{"compound": "α-Ca", "system": "+1% biaxial strain parallel to (111)", "method": "DFT (PBE)", "average volume per atom [Å3/atom]": 40.7, "expt.": "unstrained Ca (Fm-3m): volume 43.93 Å³/atom (298 K, diffraction)"}
{"compound": "CsAu", "space_group": "Pm-3m", "system": "-2.4% uniaxial strain along [001]", "method": "DFT (PBEsol)", "average volume per atom [Å3/atom]": 35.9, "expt.": "unstrained CsAu (Pm-3m): volume 38.60 Å³/atom (293 K, diffraction)"}
{"compound": "K₂NaInF₆ double perovskite", "method": "DFT (PBE)", "average volume per atom [Å3/atom]": 16.6}
{"compound": "TbTe", "space_group": "P6₃/mmc", "method": "r2SCAN meta-GGA", "average volume per atom [Å3/atom]": 29.6, "expt.": "TbTe (Fm-3m): volume 28.89 Å³/atom (diffraction)"}
{"compound": "Hf₂Au", "space_group": "I4/mmm", "method": "PET-MAD-S 1.6 (machine-learned potential)", "average volume per atom [Å3/atom]": 20.3, "expt.": "volume 20.19 Å³/atom (diffraction)"}
{"compound": "K₁₆O₇(O₂)", "space_group": "Immm", "method": "r2SCAN meta-GGA", "average volume per atom [Å3/atom]": 21.3}
{"compound": "wurtzite CdTe", "space_group": "P63mc", "system": "at 1.5 GPa", "method": "DFT (PBEsol)", "average volume per atom [Å3/atom]": 33.1, "expt.": "CdTe (F-43m) at ambient pressure: volume 34.01 Å³/atom (diffraction)"}
{"compound": "Cs₂AuCl₄", "space_group": "Cmmm", "method": "r2SCAN+rVV10", "average volume per atom [Å3/atom]": 33.0}
{"compound": "K₄HCl₂", "space_group": "R3̄m", "method": "DFT (PBE)", "average volume per atom [Å3/atom]": 35.4}
{"compound": "Ag3BO3-II", "space_group": "R-3c", "method": "r2SCAN meta-GGA", "average volume per atom [Å3/atom]": 14.4, "expt.": "Ag3BO3 (R32): volume 13.59 Å³/atom (diffraction)"}
{"compound": "InBi", "space_group": "P6/mmm", "method": "r2SCAN meta-GGA", "average volume per atom [Å3/atom]": 30.1, "expt.": "InBi (P4/nmm): volume 29.88 Å³/atom (diffraction)"}
{"compound": "Dy5Pd2Pt", "space_group": "Cmcm", "method": "r2SCAN meta-GGA", "average volume per atom [Å3/atom]": 23.8}
{"compound": "K₂BaS₂", "space_group": "P3̄m1", "method": "r2SCAN meta-GGA", "average volume per atom [Å3/atom]": 32.8}
{"compound": "LiH₅TeO₆", "space_group": "P1", "system": "spin-unpolarized", "method": "r2SCAN+rVV10", "average volume per atom [Å3/atom]": 8.4}
{"compound": "CsInSiO4", "space_group": "Pna21", "method": "r2SCAN+rVV10", "average volume per atom [Å3/atom]": 18.1}
{"compound": "AlBNP", "space_group": "P3m1", "system": "+0.8% biaxial strain parallel to (0001)", "method": "PW91", "average volume per atom [Å3/atom]": 11.9}
{"compound": "B1 CaSe", "system": "pressurized to 2 GPa", "method": "DFT (PBEsol)", "average volume per atom [Å3/atom]": 24.4}
{"compound": "ZrSnCl₆", "space_group": "P31c", "method": "r2SCAN meta-GGA", "average volume per atom [Å3/atom]": 31.1}
{"compound": "ZrO(C₄O₄)", "space_group": "P4/m", "method": "r2SCAN+rVV10", "average volume per atom [Å3/atom]": 14.6}
{"compound": "Lu3C4", "space_group": "P4/mmm", "method": "r2SCAN meta-GGA", "average volume per atom [Å3/atom]": 13.6}
{"compound": "Be₂Ge", "space_group": "Fm3̄m", "method": "r2SCAN meta-GGA", "average volume per atom [Å3/atom]": 12.9}
{"compound": "CsRbPtP₂", "space_group": "Cmcm", "method": "r2SCAN+rVV10", "average volume per atom [Å3/atom]": 29.2}
{"compound": "Bi₂Ga₃Te₆", "space_group": "P3̄m1", "method": "r2SCAN+rVV10", "average volume per atom [Å3/atom]": 32.8}
{"compound": "CsCl-type SbIn", "space_group": "Pm3̄m", "method": "DFT (PBE)", "average volume per atom [Å3/atom]": 27.5, "expt.": "SbIn (F-43m): volume 34.12 Å³/atom (diffraction)"}
{"compound": "MgNi₂P", "space_group": "Pnma", "method": "MACE-MPA-0 (machine-learned potential)", "average volume per atom [Å3/atom]": 13.0}
{"compound": "RbCl", "space_group": "Pm-3m", "method": "r2SCAN+rVV10", "average volume per atom [Å3/atom]": 29.3, "expt.": "RbCl (Fm-3m): volume 35.63 Å³/atom (diffraction)"}
{"compound": "BaSi₃P₂S₄", "space_group": "P2₁", "method": "r2SCAN+rVV10", "average volume per atom [Å3/atom]": 22.7}
{"compound": "TiP-type ZrAs", "system": "pressurized to 16 GPa", "method": "r2SCAN meta-GGA", "average volume per atom [Å3/atom]": 18.5, "expt.": "ZrAs (P63/mmc) at ambient pressure: volume 20.16 Å³/atom (diffraction)"}
{"compound": "K₄Po₃", "space_group": "P6₃/mmc", "method": "r2SCAN+rVV10", "average volume per atom [Å3/atom]": 45.7}
{"compound": "InAl₂N₃", "space_group": "I4̄m2", "method": "DFT (PBE)", "average volume per atom [Å3/atom]": 12.3}
{"compound": "KNaCrCl₄", "space_group": "P2₁", "method": "r2SCAN+rVV10", "average volume per atom [Å3/atom]": 24.4}
{"compound": "C15 HfW₂", "space_group": "Fd3̄m", "method": "DFT (PBEsol)", "average volume per atom [Å3/atom]": 17.9, "expt.": "volume 18.08 Å³/atom (diffraction)"}